With r2SCAN meta-GGA, we obtain for hexagonal B₃TlZr₂ in P6̄m2, hexagonal a theoretical E_gap of 0.00 eV.
Calculations on monoclinic Al₂As₂GaInSb₂ in Pm, monoclinic with GGA-PBEsol (remark: doubtful: the gap is so narrow that the bands may be crossed or inverted) yield a theoretical E_gap of 0.07 eV.
With HSE06 hybrid DFT, we obtain for Li2TlRhF6 in C2/c a theoretical E_gap of 4.17 eV.
Calculations on hexagonal F₂OSeSm₂ in P6₃/m, hexagonal with r2SCAN meta-GGA (remark: 4f levels left out) yield a theoretical E_gap of 3.23 eV.
With HSE06 hybrid DFT, we obtain for La2Te in I4/mmm a theoretical E_gap of 0.00 eV.
With PBEsol+SOC, we obtain for Na2ScCrO4 in P2/m a theoretical E_gap of 1.32 eV.
Calculations on monoclinic Ca₄LaO(BO₃)₃ (LaCOB) in Cm, monoclinic with r2SCAN0 yield a theoretical E_gap of 7.14 eV.
Calculations on orthorhombic NiPaS₅U₂ in Cmc2₁, orthorhombic with r2SCAN meta-GGA yield a theoretical E_gap of 0.00 eV.
With r2SCAN meta-GGA, we obtain for SrIn2Sn in P21/m a theoretical E_gap of 0.00 eV.
Calculations on tetragonal CuInO₃Pb₂S in P4/nmm, tetragonal with HSE06 hybrid DFT yield a theoretical E_gap of 1.12 eV.
With DFT-LDA, we obtain for cubic PbSe₃Zr in Pm3̄m, cubic a theoretical E_gap of 0.00 eV.
Calculations on orthorhombic BCsO₃Rb₂ in Pmmn, orthorhombic with r2SCAN meta-GGA yield a theoretical E_gap of 3.06 eV.
Calculations on a (100) film of NbPd8 (about 8 Å thick ({110} on the underlying cubic axes), with Ag for the outermost Pd) with r2SCAN meta-GGA yield a theoretical E_gap of 0.00 eV.
Calculations on Bi2O3 in C2/c with DD-RSH-CAM with spin-orbit coupling yield a theoretical E_gap of 3.64 eV. As measured, Bi2O3 (phase not stated) has a band gap of 2.8 eV (n-type electrode).
With HSE06 hybrid DFT, we obtain for monoclinic Ni₂O₆Rb₂Te in C2/m, monoclinic a theoretical E_gap of 4.11 eV.
With HSE06 hybrid DFT, we obtain for rhombohedral MnO₈Pt₃ in R3̄m, rhombohedral (remark: not the ground state) a theoretical E_gap of 2.57 eV.
With HSE06 hybrid DFT, we obtain for orthorhombic Ag₃Bi₂Cs₃ in Cmcm, orthorhombic a theoretical E_gap of 0.96 eV.
With r2SCAN+rVV10, we obtain for rhombohedral Al₂Te₆Zn₃ in R3, rhombohedral a theoretical E_gap of 2.16 eV.
Calculations on monoclinic K₂S₆UZr₂ in C2/m, monoclinic with HSE06 hybrid DFT yield a theoretical E_gap of 0.00 eV.
Calculations on tetragonal Ba₂F₁₁Mn₂Rb in I4/mmm, tetragonal with HSE06 hybrid DFT yield a theoretical E_gap of 3.66 eV.
With HSE06 hybrid DFT, we obtain for orthorhombic Ag₄In₃La₂Zn in Amm2, orthorhombic ([100], [010] shear strain component = +2.25%) a theoretical E_gap of 0.00 eV.
With r2SCAN+D4, we obtain for triclinic C₃₀H₃₂N₂O₂ in P1̄, triclinic (under 2 GPa) a theoretical E_gap of 0.75 eV.
Calculations on tetragonal Ag₄Ge₃SnSr₂ in P4̄m2, tetragonal with HSE06 hybrid DFT yield a theoretical E_gap of 0.00 eV.
Calculations on rhombohedral Nb₂N (diniobium nitride) in R3̄m, rhombohedral (under 8 GPa) with HSE06 hybrid DFT yield a theoretical E_gap of 0.00 eV. Experimentally, Nb2N (hexagonal, P63/mmc) at ambient pressure has a band gap of 0 eV (a metal, no gap).
With HSE06 hybrid DFT, we obtain for cubic BaMgSc₂ in Fm3̄m, cubic a theoretical E_gap of 0.00 eV.
Calculations on monoclinic RuAl (ruthenium aluminide) in P2/m, monoclinic with HSE06 hybrid DFT yield a theoretical E_gap of 0.00 eV. Measurements on RuAl (Pm-3m) find a band gap of 0 eV (metallic, no gap).
Calculations on orthorhombic CuTi₆Zn₅ in Cmmm, orthorhombic with r2SCAN meta-GGA yield a theoretical E_gap of 0.00 eV.
With HSE12s, we obtain for BaCa3Rh6Cu2 in R3m (-1.2% uniaxial strain along [0001]) a theoretical E_gap of 0.00 eV.
With r2SCAN meta-GGA, we obtain for ScPb2TaO6 in I4/m (at 6 GPa) a theoretical E_gap of 2.79 eV.
With r2SCAN+rVV10, we obtain for Nb2Pt2Se5Te3 in P3m1 a theoretical E_gap of 0.00 eV.
Calculations on monoclinic O₁₄P₂Sr₂Te₂Zn₃ in P2₁/c, monoclinic with HSE06 hybrid DFT yield a theoretical E_gap of 5.37 eV.
With r2SCAN+rVV10, we obtain for Zn4TeSe3 in R3m a theoretical E_gap of 1.01 eV.